First-principles data

At the r²SCAN level, BaGe6 (Cmcm) shows an average Bader charge of Ba of 1.31 e and an average Bader charge of Ge of -0.22 e. At the r²SCAN level, Co5HfB2 (Immm) shows an average Bader volume of Hf of 12.5 Å³, an average Bader volume of Co of 10.7 Å³ and an average Bader volume of B of 8.8 Å³. At the PBEsol level, Ca4As2BrI (R-3m) (+1.5% shear strain between [11-20] and [1-100]) shows a lowest optical-branch frequency at the BZ center (negative for an imaginary mode) of 43.14 cm-1, a ⟨ε∞⟩ of 6.411 and a long-wavelength index of refraction (isotropic average) of 2.532. According to PBEsol, CoZnAl2 (Cmcm) has a longitudinal sound speed in the polycrystalline material of 6.002 km/s, a S-wave velocity of the polycrystalline material of 3.305 km/s and an elastic Debye temperature θD of 461.4 K. According to r2SCAN+U, V2MgO2F6 (P1) has an elastic constant C11 of 67.8 GPa, an elastic constant C12 of 20.7 GPa, an elastic constant C13 of 22.0 GPa, an elastic constant C22 of 93.5 GPa, an elastic constant C23 of 19.8 GPa and an elastic constant C33 of 54.0 GPa. At the r²SCAN level, the (100) surface of GaTi4SbO12 (Immm) shows a valence band maximum below the vacuum level of 7.8 eV. According to r2SCAN+U, CsMo2O11P2 (P2_1/c) has a me* of 11.00 mₑ. According to SevenNet-l3i5 (machine-learned potential), CoMnGe (I4mm) (remark: doubtful: it relaxed to a cell whose proportions differ from the given one's by over 8%) has an enthalpy of formation of -0.1 eV atom⁻¹. According to r2SCAN+rVV10, AuGe2S2 (C2/m) has a real part of the relative permittivity at 633 nm of 11 and an imaginary permittivity ε″ at 633 nm of 9.9. According to r²SCAN, V2Bi4O11 (Cm) has a largest longitudinal piezoelectric stress constant of 2.96 C/m², a longitudinal piezoelectric d constant maximised over direction of 48.6 pC/N, a highest shear-mode piezoelectric charge coefficient of 43.0 pC/N, a hydrostatic piezoelectric strain coefficient (magnitude) of 48.9 pC/N, a piezoelectric voltage constant g33 maximized over crystal orientation of 119 mV m/N and a maximum thickness-mode electromechanical coupling coefficient k_t² of 35.0 %. At the r²SCAN level, FrMgPO4·6H2O (F-43m) shows an average Bader charge of Fr of 0.92 e, an average Bader charge of Mg of 1.79 e, an average Bader charge of H of 0.65 e, an average Bader charge of P of 3.86 e and an average Bader charge of O of -1.43 e. According to r2SCAN+U, AlFe2Ba3O9 (P-3m1) has an average Bader charge of Ba of 1.58 e, an average Bader charge of Fe of 1.92 e, an average Bader charge of Al of 2.58 e and an average Bader charge of O of -1.24 e. According to r2SCAN + SOC, RbTl2LaCl6 (R3) has a valence-band spin splitting Δv of 0.00 meV, a spin splitting of the conduction band of 120 meV and a linear spin-splitting coefficient of the conduction band of 0.53 eV Å. At the r2SCAN+rVV10 shifted to the HSE06 gap level, C2H7AgN6O (P2_1/c) shows an absorption threshold for vertical transitions at α = 1 μm⁻¹ of 4.52 eV, a theoretical onset energy in excess of the band gap Eg of 0.00 eV, an absorption threshold for vertical transitions at α = 10 μm⁻¹ of 4.83 eV, a direct-transition absorption coefficient α(589 nm) of 0.00 per μm and a theoretical maximum power conversion efficiency of a 0.5 μm thick solar cell from direct absorption of 0.0 %. According to HSE06, BeZnF4 (Pnma) has a theoretical minimum direct energy gap of 7.83 eV. At the HSE06 level, ZnGeO3 (Amm2) shows a theoretical smallest valence-to-conduction band gap at the same k-point of 3.371 eV. According to HISS+SOC, Be2Ge2P3Sb (C2) has a cell volume per atom of 19 Å³/atom. In the lab, unstrained Si (4-layer polytype, P63/mmc) shows a band gap of 1.2 eV (optical transmission). At the HSE06 level, hexagonal diamond Si ([1-100]–[0001] shear strain: +1.5%) shows a theoretical E_gap of 0.9 eV. According to r²SCAN, SnV (P6/mmm) has a normalized volume derivative of the magnetic moment, (V/M)(dM/dV) of 2.70 and a bulk modulus under hydrostatic loading of 83.7 GPa. At the a hybrid's calculation of manganese's light (HSE06 ΔSCF on r2SCAN+U's structure, scaled to measurement) level, 6H-MgRbF3 shows an emission energy Eem of Mn²⁺ of 2.207 eV. At the r²SCAN level, a pair made of a barium-for-hafnium substitution and a tungsten-for-hafnium substitution in monoclinic HfO2 (P2_1/c) (remark: some electrons of Ba_Hf–W_Hf(-3) may be the host's own) shows a complex binding energy for (Ba_Hf–W_Hf)³⁻ from Ba_Hf²⁻ + W_Hf⁻ (positive if bound) of -0.24 eV. According to r²SCAN, Al3HfSc12 (P4/mmm) has a cell volume per atom of 22 Å³/atom. At the r²SCAN level, RuCo2YC (P4/mmm) shows a real part of the relative permittivity at 633 nm of 5.3 and an imaginary permittivity ε″ at 633 nm of 22. At the r²SCAN level, NH4ZnBP2O8 (P-1) shows a cell volume per atom of 10 Å³/atom. According to HSE06, B9C2N9 (Pm) has a theoretical E_gap of 4.2 eV. At the r2SCAN+rVV10 with HSE06 band edges level, the indium vacancy in In3AsP2 (Cc) (Wyckoff position 4a (0.01, 0.41, 0.01)) shows a zero-phonon line for hole capture in charge state -3 of 0.76 eV, a reorganization energy for hole capture by the q = -3 defect of 0.08 eV, a photoluminescence peak energy for radiative recombination of a valence-band hole with the defect in charge state -3 of 0.68 eV and a luminescence band width at 300 K for capture of a hole by the defect with charge -3 of 0.15 eV. According to HSE06, Ti2VO7P (P1) has an electronic dielectric constant of 4.09, an index of refraction (n) of 2.02, a birefringence magnitude of 0.160, a normal-incidence reflectivity from ε∞ of 0.114 and an electronic polarizability αe of 15.9 Å³ per formula unit. At the PBEsol+DMFT level, Mn5Fe3 (R32) shows a largest long-lived d-shell local moment in the paramagnetic state of 2.912 μ_B and a largest instantaneous d-shell magnetic moment of 3.276 μ_B. At the r²SCAN level, NaCl3 (Pm-3n) shows a spectral reflectance R(λ) at 450 nm of 66 %, a spectral reflectance R(λ) at 550 nm of 79 %, a spectral reflectance R(λ) at 633 nm of 82 % and a spectral reflectance R(λ) at 650 nm of 82 %. According to r2SCAN + SOC, n-type carriers in BiSe2 (C2/m) (remark: The undoped crystal's own electrons and holes change the coefficient by 10 μV/K or more up to 10¹⁸ per cm³ at 600 K and up to 10¹⁹ at 900 K, and the second set's often at heavier doping and lower temperature too. Those values hang on the gap, and on giving electrons and holes the same relaxation time. r2SCAN usually makes a gap too narrow. HSE06 gives these bands a gap of 0.70 eV) has a maximum PF/τ at 300 K with a Seebeck coefficient of at least 100 μV/K in magnitude of 6.4 ×10¹⁰ W/(m K² s). At the r²SCAN level, Ti4VZn (C2/m) shows a main component Vzz of the EFG tensor at V of 4.18 ×10²¹ V/m², a vanadium electric field gradient (EFG) asymmetry parameter of 0.72, a magnitude of CQ(V) of 5.25 MHz, a highest ν_NQR(V) of 1.06 MHz, a main component Vzz of the EFG tensor at Zn of 3.01 ×10²¹ V/m² and a zinc electric field gradient (EFG) asymmetry parameter of 0.82. According to r2SCAN+rVV10, C26H22N4O10Zn2 (P-1) has a K0 of 23 GPa.